## Co7Si12O24Cl14 in P-3
r2SCAN+U+rVV10 results
energy of formation: -2.31 eV per atom

## NbRh3 in Pm-3m
r²SCAN results
energy of formation: -0.57 eV per atom

## CuAu-ordered CuInS2 in P-4m2
GGA-PBEsol results
energy of formation: -0.51 eV per atom
experiment: CuInS2 (I-42d): formation enthalpy -0.574 eV per atom (from 902 to 1,110 K, by Knudsen-cell mass spectrometry)

## MoCr3 in Cmcm
r²SCAN results
remark: doubtful: it includes the strain energy of another functional's geometry
energy of formation: 0.29 eV per atom

## Ta₂Se in P4/nmm, tetragonal
r2SCAN+D3(BJ)+SOC results
remark: doubtful: it includes the strain energy of another functional's geometry
energy of formation: -0.54 eV per atom

## Pt₃TeS₅ in Cm, monoclinic
PET-OMat-S (machine-learned potential) results
remark: doubtful: it includes the strain energy of another functional's geometry
energy of formation: -0.34 eV per atom

## SrAgIn in Imm2, orthorhombic
PET-OMAD-S (machine-learned potential) results
energy of formation: -0.40 eV per atom

## Mg₃Sb₂As₄ in C2/c, monoclinic
r2SCAN+rVV10 results
energy of formation: -0.32 eV per atom

## SrMoO₃ in Ibam, orthorhombic
r2SCAN+U results
energy of formation: -2.64 eV per atom
experiment: SrMoO3 (Pm-3m): formation enthalpy -295.6 kcal/mol (298 K)

## Cd3ZnS3Te in P3m1
SevenNet-0+D3(BJ) (machine-learned potential) results
energy of formation: -0.58 eV per atom

## Sn2GeI6 in P-31m
r2SCAN+rVV10 results
energy of formation: -0.45 eV per atom

## BₓSb₁₋ₓN (x = 0.929) in P2₁/m, monoclinic, randomly mixed alloy
r2SCAN+rVV10 results
remark: The cell didn't keep the structure that is given, since its atoms moved up to 1.6 Å from their sites, the atoms of one kind of site moved 0.34 Å together and it was strained by 21%, so its values are those of a distorted form
energy of formation: -1.22 eV per atom

## Ag₂CdGeTe₄ in Pc, monoclinic
r²SCAN results
energy of formation: -0.22 eV per atom

## Mg₅Ga₃ in Cmmm, orthorhombic
r²SCAN results
energy of formation: -0.11 eV per atom

## NiSb3O6 in P42
r2SCAN+U+rVV10 results
energy of formation: -1.40 eV per atom

## Mg₇In in I4/mmm, tetragonal
r²SCAN results
energy of formation: -0.04 eV per atom

## La₃Fe₂In₃ in C2/m, monoclinic
r²SCAN results
energy of formation: -0.30 eV per atom

## ScInO₃ in R3c, rhombohedral
vdW-DF-cx results
energy of formation: -2.82 eV per atom

## B2 PdAl
GGA-PBEsol results
energy of formation: -0.90 eV per atom
experiment: PdAl (phase not stated): formation enthalpy -185 kJ/mol

## Au₂ZnGeTe₄ in I4̄2m, tetragonal
HSE results
energy of formation: -0.19 eV per atom

## Na₂S₂O₃ in P2₁/c, monoclinic
r²SCAN results
energy of formation: -1.58 eV per atom
experiment: formation enthalpy -1123 kJ/mol, or -1.6627 eV/atom (298 K)

## YZrAl in P4/nmm, tetragonal
MACE-MPA-0 (machine-learned potential) results
energy of formation: -0.28 eV per atom

## LaTaNbIr₂ in I4̄m2, tetragonal
r²SCAN results
energy of formation: -0.66 eV per atom

## Ti₅FeZn₄ in P4/mmm, tetragonal
GGA-PBEsol results
energy of formation: -0.25 eV per atom

## Na₄Sc₃CrSe₈ in R3̄m, rhombohedral
r²SCAN results
energy of formation: -1.64 eV per atom

## NiPt₁₂O₁₆ in P1̄, triclinic
r2SCAN+U results
energy of formation: -0.68 eV per atom

## NaSrCO3F in P-6m2
SevenNet-l3i5 (machine-learned potential) results
energy of formation: -2.35 eV per atom

## ordered ZnGe₀.₅Si₀.₅As₂ in I4̄, tetragonal
r²SCAN results
energy of formation: -0.25 eV per atom

## BaHfV₂O₈ in P3̄m1, trigonal
r²SCAN results
energy of formation: -3.10 eV per atom

## TiTa in Cmmm
r²SCAN results
energy of formation: 0.09 eV per atom

## ordered YZnAl₂Si₀.₅Ge₀.₅ in Amm2, orthorhombic
r²SCAN results
energy of formation: -0.41 eV per atom

## ordered HfRuSi₀.₅Ge₀.₅ in P6̄m2, hexagonal, (1,1) superlattice
RPA@r2SCAN results
energy of formation: -0.59 eV per atom